Calculated properties

## Sr2BiInS5 (space group Cmc21)
r2SCAN+rVV10 and r2SCAN results
electron Frohlich coupling: 1.40
electron polaron binding: 41 meV
electron polaron mass: 0.40 m_e
hole Frohlich coupling: 2.06
hole polaron binding: 61 meV
hole polaron mass: 1.0 m_e

## Ga2Te5 (digallium pentatelluride) (space group I4/m, no. 87), (101) face, 20.6 Å film
N12-SX results
theoretical smallest direct gap: 1.768 eV
experiment: Ga2Te5 (I4/m): smallest direct gap = 1.36 eV (film, optical absorption corrected for scattering)

## CuInZrSe3 (space group Cmcm, no. 63), zirconium vacancy (VZr)
r2SCAN with HSE06 band edges results
transition level above valence band (0/-1): 0.00 eV
transition level below conduction band (0/-1): 0.79 eV
transition level above valence band (-1/-2): 0.00 eV
transition level below conduction band (-1/-2): 0.78 eV
transition level above valence band (-2/-3): 0.01 eV
transition level below conduction band (-2/-3): 0.78 eV

## K2BaSnI6 (space group R3)
r2SCAN+SOC results
volume: 49.2 Å³/atom

## a-SiO1.45N0.36–InAs interface
dielectric-dependent PBE0 results
remark: a learned potential made the glass; this method failed its lab check
theoretical insulator gap: 7.398 eV

## Ni5Cu2Zn2 (space group C2/m)
r2SCAN meta-GGA results
states at the Fermi level: 0.77 per eV per atom

## Rb3CrF7(110) slab (space group P4/mbm, no. 127), terminated by a half layer of Rb2F2 over Rb, from the bulk band edges
HSE06 hybrid DFT results
surface ionization energy: 7.19 eV

## Cs2CaCuBr5 (space group Cmc21)
r2SCAN+rVV10 results
mean Bader basin volume (Cs): 37.6 Å³
mean Bader basin volume (Ca): 13.8 Å³
mean Bader basin volume (Cu): 16.6 Å³
mean Bader basin volume (Br): 40.9 Å³

## amorphous Ca2Nb2O7 on Si
dielectric-dependent PBE0 results
remark: a learned potential made the glass; this method failed its lab check
theoretical insulator gap: 6.002 eV

## Ca2TeAt2 (space group P-3m1)
r2SCAN+rVV10 results
formation energy: -1.72 eV/atom

## YSc4Rh5 (space group P4/mmm)
r2SCAN meta-GGA results
width of hyperbolic range: 0.00 eV
mean interband ε2 from 800 to 2500 nm: 39

## interface between VSb2 and GaN(10-10)
r2SCAN with HSE06 band edges results
remark: this method failed its lab check
electron barrier: 0.74 eV
hole barrier: 2.41 eV